Computed values

formula; symmetry; system; experiment; functional; remark; result
Cu1 Mg3 Pd1 Y3 Zn1; No. 174; -; -; DFT-r2SCAN; -; "reflectivity at 450 nm 55 %; reflectivity at 550 nm 69 %; reflectivity at 633 nm 63 %; reflectivity at 650 nm 64 %"
Hg1 Sn1 Sr1; No. 186; (0001)-oriented surface, Sr-terminated, with Sn beneath; -; DFT-r2SCAN; -; work function φ 2.41 eV
Li4 O5 Se1; No. 15; Fe substitutional on Li (Fe(Li)), at (0.2, 0.34, 0.15), Wyckoff 8f, defect E_form minimized over allowed chemical potentials; -; r²SCAN with HSE06 band edges; further charges may be stable; "defect formation energy of the +1 charge state for EF at the valence band edge 0.42 eV; defect formation energy of the 0 charge state for EF at the valence band edge 3.90 eV; defect formation energy of the -1 charge state for EF at the valence band edge 6.96 eV"
Ca5LaAg6; Cmmm; -; -; DFT-r2SCAN; -; "CIE L* 80; CIE 1976 a* coordinate -8; CIELAB b* 2; colour coordinate C* (CIELAB) 8"
ordered OsSi0.5Ge0.5; No. 4; -; -; DFT-HSE06; -; "median photon energy of the optical transitions 4.647 eV; mixing enthalpy with respect to P213 OsGe and P213 OsSi 13.14 meV atom⁻¹"
Sc4Pd2Al; R-3m; (0001) surface, 14.7 Å film; -; r²SCAN+rVV10; -; work function φ 2.81 eV
Ag2 Al1 Pd1 Y4; No. 166; -; -; DFT-r2SCAN; -; "CIE L* 71; CIE 1976 a* coordinate 3; CIELAB b* 0.00; colour coordinate C* (CIELAB) 3"
TlRbSn2O3; R-3m; on the lattice of CsRbSn2O3; -; DD-PBE0; -; "calculated minimum direct energy gap 2.468 eV; median photon energy of the optical transitions 4.849 eV"
C7H5BrO2; No. 14; -; -; r²SCAN+rVV10; -; "mean Bader basin volume V_Bader of C 10.0 Å³; mean Bader basin volume V_Bader of H 5.3 Å³; mean Bader basin volume V_Bader of O 16.5 Å³; mean Bader basin volume V_Bader of Br 37.2 Å³"
Br6 Cr1 K2 Na1; No. 14; -; -; r²SCAN+U+rVV10; -; net magnetic moment μ 0.30 μB per atom
Ca1 Ir2 Sc1 Ta1; -; (100) surface slab, t ≈ 9 Å, outermost Ir atoms replaced with Rh; -; DFT-r2SCAN; -; "electronic density of states near the Fermi level (within about 0.2 eV) 0.651 states/eV per atom; spin polarization ratio near the Fermi energy 6.29 %; largest single-site spin moment (m_max) 0.389 μB"
B1 Be2 C6 K1 O18 Sr2; No. 5; -; -; DFT-r2SCAN; -; "volumetric mass density 2.90 g cm⁻³; energy relative to competing phases 38 meV atom⁻¹; cohesive energy (E_coh) 5.92 eV atom⁻¹"
Ag1 Cu2 Pt1; No. 123; (110)-oriented surface, 5.9 Å slab; -; rev-vdW-DF2; -; work function φ 5.20 eV
scandium disilicide (ScSi2); No. 63; -; -; DFT-r2SCAN; -; "plasma frequency 5.50 eV; root mean square (RMS) electron velocity on the Fermi surface 7.47 ×10⁵ m/s; product of resistivity and mean free path 12.8 ×10⁻¹⁶ Ω m²; ħω_p,min 4.25 eV; maximum Drude plasma frequency 6.48 eV; ρλ product along the best axis 9.67 ×10⁻¹⁶ Ω m²"
ordered K0.25Na0.75CdF3; No. 204; -; -; DFT-r2SCAN; -; "distance to the convex hull 28 meV atom⁻¹; cohesive energy (E_coh) 3.60 eV atom⁻¹; volumetric mass density 4.42 g cm⁻³"
3R-copper gallium oxide; -; -; CuGaO2 (Pna21): band gap 1.47 eV (powder, diffuse reflectance absorption edge); DFT-HSE06; -; calculated minimum direct energy gap 3.797 eV
Ag4 Ca3 Ga2; No. 12; -; -; DFT-r2SCAN; -; "abs. cross section per particle volume (small sphere in water, 400–700 nm) 29 μm²/μm³; abs. cross section per particle volume (small sphere in water, 700–1350 nm) 5.1 μm²/μm³"
Be4RuGe; F-43m; -; -; optPBE-vdW; -; lowest ω_opt(Γ) (< 0 if imaginary) 175.8 1/cm
neodymium manganite (NdMnO3); No. 62; calculated at 600 K; -; r²SCAN+U; -; "a-axis lattice thermal conductivity 2.9 W/m·K; lattice contribution to the b-axis thermal conductivity 4.2 W/m·K; c-axis phonon thermal conductivity kph 3.2 W/m·K"
cubic PtP2(100) covered by B2 ErMg(100); -; -; -; r²SCAN+rVV10 with HSE06 band edges; "this method failed a lab check: a barrier's change between two metals on one substrate; 4f levels left out"; "n-type barrier height 1.05 eV; p-type barrier height 0.71 eV"
N1 Ni1 O5 P1; No. 31; -; -; r²SCAN+U+rVV10 shifted to the HSE06 gap; -; "static refractive index n(0) 1.77; high-frequency dielectric constant ε∞ 3.14; refractive index at 589 nm 1.86; Δn(λ → ∞) 0.266; birefringence at a wavelength of 589 nm 0.324; Abbe coefficient 7.4"
Ba1 Ca2 Mg1 O8 Si2; No. 164; p-type carriers; -; r²SCAN+SOC; -; "thermoelectric power (TEP) at 600 K with doping of 1e+18 per cubic centimetre 781 uV/K; thermoelectric power (TEP) at 600 K with doping of 1e+19 per cubic centimetre 583 uV/K; thermoelectric power (TEP) at 600 K with doping of 1e+20 per cubic centimetre 386 uV/K; thermoelectric power (TEP) at 600 K with doping of 1e+21 per cubic centimetre 205 uV/K"
SnSiSe3; P21/c; Al on Si's site; -; r²SCAN+rVV10 with HSE06 band edges; further charges may be stable; "(-1/0) acceptor level above the valence band 0.26 eV; (-1/0) acceptor level below the conduction band 1.95 eV"
Mo2NbSi2; P4/mbm; -; -; DFT-r2SCAN; -; electronic density of states near the Fermi level (within about 0.2 eV) 0.664 states/eV per atom